Computed values

CsZnCmS3 [Cmcm] was studied in r2SCAN+rVV10 shifted to the HSE06 gap, where its threshold energy for direct absorption of 1 per micrometer equals 3.73 eV, its computed blueshift of the absorption onset from the bandgap equals 0.17 eV, its threshold energy for direct absorption of 10 per micrometer equals 3.92 eV, its direct contribution to the absorption coefficient at 589 nm equals 0.00 per μm and its maximum theoretical PV efficiency for a 0.5-micrometer-thick absorber (direct absorption only) equals 0.5 %.

Fe3P [I-4] was studied in r²SCAN, where its shear modulus of elasticity equals 73.5 GPa, its Young's modulus (Y) equals 194 GPa, its Poisson's ratio σ equals 0.32, its density equals 7.25 g cm⁻³, its incompressibility K equals 179 GPa and its universal anisotropy index A^U equals 0.84. Measurements on it find a density of 7.132 g/cm³ (X-ray) and a bulk modulus of 159 GPa (tetragonal schreibersite, powder, 300 K, synchrotron X-ray diffraction in diamond anvil cell).

Within r²SCAN, ordered Nb3W0.5Mo0.5 [Amm2] is found to have a shortest Nb–Mo distance of 2.78 Å, a shortest Nb–Nb bond length of 2.78 Å and a shortest Nb–W distance of 2.79 Å.

Holes in InN [F-43m] was studied in HSE06+SOC, where its maximum PF/τ at 300 K equals 18 ×10¹⁰ W/(m K² s), its maximum PF/τ at 600 K equals 50 ×10¹⁰ W/(m K² s) and its maximum PF/τ at 900 K equals 88 ×10¹⁰ W/(m K² s).

BaCdV2O7 (barium cadmium vanadium oxide) [Pnma] was studied in r²SCAN, where its elastic constant C11 equals 108 GPa, its elastic constant C12 equals 56.9 GPa, its elastic constant C13 equals 38.4 GPa, its elastic constant C22 equals 124 GPa, its elastic constant C23 equals 29.0 GPa and its elastic constant C33 equals 74.7 GPa.

Within HSE, Y2Mn2O7 [Fd-3m] is found to have a high-frequency dielectric constant ε∞ of 6.14, an index of refraction (n) of 2.48, a birefringence δ of 0.000, a reflectivity below the band gap of 0.181 and an electronic part of the polarisability (αel) of 18.4 Å³ per formula unit.

Within r²SCAN, Yb3YS6 (ytterbium yttrium sulfide) [P21/m] is found to have a shortest Yb–S distance of 2.63 Å and a shortest Y–S distance of 2.80 Å.

Within r²SCAN, intermetallic Sc3MgGa12 [P4/mmm] is found to have a volume-specific absorption cross-section σ_abs/V of a small sphere in H₂O (400–700 nm) of 8.6 μm²/μm³ and a volume-specific absorption cross-section σ_abs/V of a small sphere in H₂O (700–1350 nm) of 2.8 μm²/μm³.

Within r²SCAN, SrScMg4 [F-43m] is found to have a bare intraband plasma frequency ħω_p of 3.64 eV, a lowest bulk plasmon energy of 10.33 eV, a solar absorptance of an opaque sample of 34 %, a light transmittance τv of a 10 nm layer of 31 % and a mean interband ε″ (800–2500 nm) of 42.

Within r²SCAN, intermetallic Y3Pd2PtIn3 [P-62m] is found to have a B0 of 99 GPa.

Y2CuPdO6 (yttrium copper palladium oxide) [P21/c] was studied in r²SCAN, where its electron effective mass equals 2.60 m₀.

Within r²SCAN, HgIr2S4 (mercury iridium sulfide) [Fd-3m] is found to have a formation energy relative to the convex hull of 0.0 meV atom⁻¹, a cohesive energy (E_coh) of 4.26 eV/atom, a density of 8.82 g cm⁻³ and a ΔEf with SOC of -0.481 eV/atom.

intermetallic W2Rh3Ir3 [P-6m2] was studied in r²SCAN, where its volume equals 14.2 Å³/atom.

BaAgB9O15 [R3c] was studied in r²SCAN, where its formation energy relative to the convex hull equals 0.0 meV atom⁻¹, its cohesive energy (E_coh) equals 6.53 eV/atom and its density equals 3.04 g cm⁻³.

Within r2SCAN+SOC, intermetallic Co2Ni3Pd [R-3m] is found to have an orbital moment per Ni atom (M ∥ c) of 0.052 μB and a m_orb(Ni) for M ∥ a of 0.048 μB.

Within r²SCAN, intermetallic MnPtCu2 [I4/mmm] (+4.5% strain applied along the [110] axis) is found to have a wavenumber of the lowest-lying optical phonon at the Brillouin zone centre (negative if imaginary) of 144.9 cm-1.

La4NiIn12 [Im-3m] was studied in r²SCAN, where its plasma frequency ωp equals 3.02 eV, its rms Fermi velocity ⟨v_F²⟩^(1/2) equals 5.67 ×10⁵ m/s and its ρ0λ product equals 32.8 ×10⁻¹⁶ Ω m².

A Sb_Ge center in Y3Al4Ge2 (yttrium aluminum germanide) [P31m] (site fraction 1/6) was studied in vdW-DF-C09, where its density of states N(E) averaged over approximately EF ± 0.4 eV equals 0.423 states/eV per atom.

NaBa3IrO6 (sodium barium iridium oxide) [R-3c] was studied in r²SCAN, where its average on-site plus induced spin moment μs per Ir equals 1.95 μB.

Within r²SCAN, TbNiGe2 (terbium nickel germanide) [Cmcm] is found to have an a-axis resistivity at 300 K of 21 μΩ cm, a b-axis resistivity at 300 K of 42 μΩ cm and a resistivity parallel to c at 300 K of 22 μΩ cm.

LiMn(CO3)2 [P-1] was studied in r2SCAN+U, where its effective mass of electrons at an angle of 5° to the crystallographic a axis equals 4.2 m₀ and its me* (6° from [1−1−1]) equals 12 m₀.

intermetallic V3PdAu [I4mm] was studied in r2SCAN+SOC, where its orbital moment per Pd atom (M ∥ c) equals 0.003 μB and its orbital magnetic moment of palladium with spins along [1 −1 0] equals 0.000 μB.

Within r²SCAN, VNiB (vanadium nickel boride) [Cmcm] is found to have a V 3d PDOS per atom integrated over occupied states of 3.9, a V 3d-band center vs. EF (occupied states) of -2.68 eV, a Ni 3d PDOS per atom integrated over occupied states of 8.8, a Ni 3d-band center vs. EF (occupied states) of -2.13 eV, a B 2p PDOS per atom integrated over occupied states of 2.7 and a B 2p-band center vs. EF (occupied states) of -4.95 eV.

Within HSE, intermetallic AgCu2Sn4 [R-3m] (remark: doubtful: it includes the strain energy of another functional's geometry) is found to have a heat of formation of 0.04 eV/atom.

Within r2SCAN+rVV10 with HSE06 band edges, the Ge2Sb2Te5(0001)/CaHBr(001) interface is found to have a ΔEv (Ge2Sb2Te5 relative to CaHBr) of 2.60 eV and a ΔEc (Ge2Sb2Te5 relative to CaHBr) of -2.22 eV.

Hf6FeGa2 [P-62m] was studied in r²SCAN, where its principal EFG component Vzz at the Fe site equals 8.38 ×10²¹ V/m², its Fe quadrupolar asymmetry parameter ηQ equals 0.03, its principal EFG component Vzz at the Ga site equals 9.49 ×10²¹ V/m², its Ga quadrupolar asymmetry parameter ηQ equals 0.01, its Ga quadrupolar coupling constant CQ (absolute value) equals 39.2 MHz and its maximum gallium nuclear quadrupole resonance (NQR) frequency equals 19.6 MHz.

Tl3AgPu2Se6 (thallium silver plutonium selenide) [C2/m] was studied in r2SCAN+rVV10, where its heat of formation equals -0.98 eV/atom.

ZnMoN2 (zinc molybdenum nitride) [P63/mmc] was studied in GGA-PBEsol, where its GH equals 114.2 GPa, its isotropic Young's modulus in the Voigt–Reuss–Hill (VRH) scheme equals 301.1 GPa, its stiffness matrix element C11 equals 530.4 GPa, its stiffness matrix element C12 equals 201.2 GPa and its stiffness matrix element C13 equals 137.4 GPa.

Within r2SCAN+rVV10, copper indium selenophosphate [P-31c] is found to have an electron effective mass in the ab plane of 0.16 m₀ and a me*[001] of 0.34 m₀.

Within r²SCAN, AgZnGa5 [C2/c] is found to have a bare intraband plasma frequency ħω_p of 6.12 eV, a minimum unscreened ħω_p over polarizations of 5.95 eV, a lowest bulk plasmon energy of 13.07 eV, a −Re(ε)/Im(ε) at a wavelength of 633 nm of 1.3, a solar absorptance of an opaque sample of 16 % and a light transmittance τv of a 10 nm layer of 10 %.

V3B2(100) on SrH2(100) was studied in r2SCAN+rVV10 with HSE06 band edges (remark: this method failed a lab check: a barrier's change between two metals on one substrate), where its Schottky barrier to the conduction band equals 0.603 eV and its Schottky barrier to the valence band equals 3.61 eV.

Within r2SCAN+rVV10, a NiGe(001)/Si3Ge(210) [diamond structure (310)] stack is found to have a minimum atom–atom distance between film and substrate of 2.31 Å and an interfacial dipole shift of -0.309 eV.